monoclinic C12H12B2F4N4O (No. 4)
functional: r2SCAN+rVV10
electron DOS effective mass: 8.2 mₑ
CB effective density of states at 300 K: 5.9e+20 cm⁻³
E_CB2 − E_CB1: 0.01 eV
effective mass (holes): 6.6 mₑ
DOS effective mass m*_DOS (holes): 7.6 mₑ
hole effective density of states (Nv) at 300 K: 5.3e+20 cm⁻³

orthorhombic barium magnesium germanide (Ba3MgGe2) (No. 72)
functional: DFT-r2SCAN
electron DOS effective mass: 0.38 mₑ
CB effective density of states at 300 K: 5.8e+18 cm⁻³
E_CB2 − E_CB1: 0.23 eV
effective mass (holes): 0.76 mₑ
DOS effective mass m*_DOS (holes): 0.84 mₑ
hole effective density of states (Nv) at 300 K: 1.9e+19 cm⁻³

MgNi2O4 (P-1)
functional: r2SCAN+U
electron DOS effective mass: 6.1 mₑ
CB effective density of states at 300 K: 3.8e+20 cm⁻³
energy separation to the next conduction band of the same spin: 0.33 eV
effective mass (holes): 2.8 mₑ
DOS effective mass m*_DOS (holes): 3.2 mₑ
hole effective density of states (Nv) at 300 K: 1.5e+20 cm⁻³

triclinic iron(III) arsenate (No. 2)
functional: r2SCAN+U
electron DOS effective mass: 15 mₑ
CB effective density of states at 300 K: 1.4e+21 cm⁻³
energy separation to the next conduction band of the same spin: 0.00 eV
effective mass (holes): 7.7 mₑ
DOS effective mass m*_DOS (holes): 12 mₑ
hole effective density of states (Nv) at 300 K: 9.8e+20 cm⁻³

GdCu2InO4 (P-3m1)
functional: DFT-r2SCAN
electron DOS effective mass: 0.58 mₑ
CB effective density of states at 300 K: 1.1e+19 cm⁻³
energy separation to the next conduction band of the same spin: 2.16 eV
effective mass (holes): 3.4 mₑ
DOS effective mass m*_DOS (holes): 11 mₑ
hole effective density of states (Nv) at 300 K: 9e+20 cm⁻³

K2MoOS3 (Pnma)
functional: r2SCAN+rVV10
electron DOS effective mass: 1.5 mₑ
CB effective density of states at 300 K: 4.5e+19 cm⁻³
E_CB2 − E_CB1: 0.03 eV
effective mass (holes): 1.9 mₑ
DOS effective mass m*_DOS (holes): 3.2 mₑ
hole effective density of states (Nv) at 300 K: 1.4e+20 cm⁻³

orthorhombic ordered InAs0.25P0.75 (No. 38)
functional: r2SCAN+rVV10
electron DOS effective mass: 0.062 mₑ
CB effective density of states at 300 K: 3.9e+17 cm⁻³
E_CB2 − E_CB1: 0.76 eV
effective mass (holes): 0.45 mₑ
DOS effective mass m*_DOS (holes): 0.90 mₑ
hole effective density of states (Nv) at 300 K: 2.1e+19 cm⁻³

Rb2Mg5As4 (Cmcm)
functional: r2SCAN+rVV10
electron DOS effective mass: 0.15 mₑ
CB effective density of states at 300 K: 1.5e+18 cm⁻³
E_CB2 − E_CB1: 0.68 eV
effective mass (holes): 0.81 mₑ
DOS effective mass m*_DOS (holes): 2.9 mₑ
hole effective density of states (Nv) at 300 K: 1.2e+20 cm⁻³

hexagonal molybdenum(IV) sulfide (No. 187)
functional: r2SCAN+rVV10
electron DOS effective mass: 3.2 mₑ
CB effective density of states at 300 K: 1.4e+20 cm⁻³
E_CB2 − E_CB1: 0.65 eV
effective mass (holes): 1.0 mₑ
DOS effective mass m*_DOS (holes): 1.0 mₑ
hole effective density of states (Nv) at 300 K: 2.7e+19 cm⁻³
observed: MoS2 (2H, P63/mmc): hole mass = 0.8 m_e (in the basal plane, 20 K, ARPES)

monoclinic zinc manganese fluoride (ZnMnF5) (No. 15)
functional: r2SCAN+U
electron DOS effective mass: 3.3 mₑ
CB effective density of states at 300 K: 1.5e+20 cm⁻³
energy separation to the next conduction band of the same spin: 0.30 eV
effective mass (holes): 13 mₑ
DOS effective mass m*_DOS (holes): 17 mₑ
hole effective density of states (Nv) at 300 K: 1.8e+21 cm⁻³

monoclinic lead cerium chloride (Pb2CeCl8) (No. 12)
functional: r2SCAN+rVV10
electron DOS effective mass: 36 mₑ
CB effective density of states at 300 K: 5.5e+21 cm⁻³
E_CB2 − E_CB1: 0.08 eV
effective mass (holes): 4.3 mₑ
DOS effective mass m*_DOS (holes): 9.8 mₑ
hole effective density of states (Nv) at 300 K: 7.7e+20 cm⁻³

monoclinic strontium palladium iridium oxide (Sr2PdIrO6) (No. 12)
functional: DFT-r2SCAN
electron DOS effective mass: 4.6 mₑ
CB effective density of states at 300 K: 2.5e+20 cm⁻³
energy separation to the next conduction band of the same spin: 0.04 eV
effective mass (holes): 2.5 mₑ
DOS effective mass m*_DOS (holes): 5.2 mₑ
hole effective density of states (Nv) at 300 K: 2.9e+20 cm⁻³